Task: estimate the GGA-PBEsol result for face-centered cubic Ag.
Answer: mean linear thermal expansion coefficient at 300 K 16.48 10⁻⁶/K, mean Grüneisen parameter at 300 K 2.449, heat capacity at constant pressure at 300 K 25.30 J/(mol K) and entropy at 298.15 K 41.20 J/(mol K)
Measurements on it find a linear thermal expansion coefficient of 18.9 10⁻⁶/K (fcc, 298 K), a Grüneisen parameter of 2.5 (298 K, thermal expansion), a heat capacity of 25.35 J/(mol K) (fcc, 298 K) and a standard entropy of 42.6 J/(mol K) (fcc, 298 K).

Task: estimate the GGA-PBEsol result for NaI (Fm-3m).
Answer: mean linear thermal expansion coefficient at 300 K 41.05 10⁻⁶/K, mean Grüneisen parameter at 300 K 1.743, heat capacity at constant pressure at 300 K 52.08 J/(mol K) and entropy at 298.15 K 97.18 J/(mol K)
When it is measured, the linear thermal expansion coefficient is 45 10⁻⁶/K (300 K), the Grüneisen parameter is 1.71 (high-temperature limit, thermal expansion data), the heat capacity is 52.09 J/(mol K) (298 K) and the standard entropy is 98.53 J/(mol K) (298 K).

Task: estimate the GGA-PBEsol result for B1 RbI.
Answer: mean linear thermal expansion coefficient at 300 K 42.01 10⁻⁶/K, mean Grüneisen parameter at 300 K 1.648, heat capacity at constant pressure at 300 K 52.64 J/(mol K) and entropy at 298.15 K 118.24 J/(mol K)
In the lab, it shows a linear thermal expansion coefficient of 38 10⁻⁶/K (NaCl structure, 300 K, X-ray diffraction), a Grüneisen parameter of 1.56 (NaCl structure, from thermal data), a heat capacity of 52.5 J/(mol K) (B1, 298.15 K) and a standard entropy of 118.4 J/(mol K) (B1, 298.15 K).

Task: estimate the GGA-PBEsol result for Nb (Im-3m, #229) (at 1.5 GPa).
Answer: mean linear thermal expansion coefficient at 300 K 6.815 10⁻⁶/K, mean Grüneisen parameter at 300 K 1.607, heat capacity at constant pressure at 300 K 25.02 J/(mol K) and entropy at 298.15 K 35.25 J/(mol K)
Measurements on Nb (Im-3m) at ambient pressure find a Grüneisen parameter of 1.7 and a heat capacity of 24.5 J/(mol K) (298 K). Measurements on Nb (bcc, Im-3m) at ambient pressure find a linear thermal expansion coefficient of 7.1 10⁻⁶/K (291 to 373 K) and a standard entropy of 36.4 J/(mol K) (298.15 K).

Task: estimate the GGA-PBE result for rock-salt NaH (remark: doubtful).
Answer: mean linear thermal expansion coefficient at 300 K 37.08 10⁻⁶/K, mean Grüneisen parameter at 300 K 1.277, heat capacity at constant pressure at 300 K 36.06 J/(mol K) and entropy at 298.15 K 38.96 J/(mol K)
As measured, it has a linear thermal expansion coefficient of 64 10⁻⁶/K (295 K, quoted from Handbook of Physical Quantities), a heat capacity of 36.39 J/(mol K) (298 K) and a standard entropy of 40 J/(mol K) (cubic, 298 K).

Task: estimate the GGA-PBEsol result for RhPt (P4/mmm, #123).
Answer: mean linear thermal expansion coefficient at 300 K 7.880 10⁻⁶/K, mean Grüneisen parameter at 300 K 2.392, heat capacity at constant pressure at 300 K 50.70 J/(mol K) and entropy at 298.15 K 70.76 J/(mol K)

Task: estimate the GGA-PBEsol result for Na4MgZn3As4 (I-42m).
Answer: mean linear thermal expansion coefficient at 300 K 22.16 10⁻⁶/K, mean Grüneisen parameter at 300 K 1.395, heat capacity at constant pressure at 300 K 293.6 J/(mol K) and entropy at 298.15 K 435.2 J/(mol K)

Task: estimate the GGA-PBE result for diamond cubic Si.
Answer: mean linear thermal expansion coefficient at 300 K 2.927 10⁻⁶/K, mean Grüneisen parameter at 300 K 0.480, heat capacity at constant pressure at 300 K 20.08 J/(mol K) and entropy at 298.15 K 19.52 J/(mol K)
Experimentally, it has a linear thermal expansion coefficient of 2.6 10⁻⁶/K (diamond cubic, 300 K), a Grüneisen parameter of 0.44 (single crystal, 300 K), a heat capacity of 20 J/(mol K) (at STP) and a standard entropy of 18.8 J/(mol K) (298.15 K, evaluated compilation).